Computed values

| compound | space group | system | experimental value | method | remark | calculated band-gap energy [eV] |
|---|---|---|---|---|---|---|
| PtBiSe | Pmn21, no. 31 | applied [001]–[100] shear of +2.25% | unstrained PtBiSe (pyrite type): band gap 0 eV (a metal, no gap) | PBEsol | - | 0.00 |
| V2MoO8 | Cmm2, no. 35 | - | - | GW (G0W0@PBE) | - | 2.06 |
| CuPt-ordered InGaSb2 | R3m, no. 160 | - | Ga0.5In0.5Sb (alloy, F-43m): band gap 0.34 eV | HSE06 | - | 0.16 |
| MgFeGa | I4mm, no. 107 | - | - | rMGGAC | not the ground state | 0.00 |
| CuScS2 | I-42d, no. 122 | applied [001]–[110] shear of +3.38% | unstrained CuScS2 (P3m1): band gap 1.8 eV (optical absorption) | r2SCAN | - | 1.27 |
| FePt2Zn | Pmmm, no. 47 | parallel spins | - | HISS | - | 0.00 |
| Sc7Pd39BeSn8Si | Imm2, no. 44 | - | - | PBEsol | - | 0.00 |
| B2H6 (diborane) | P21/c, no. 14 | - | - | HSE06 | - | 6.80 |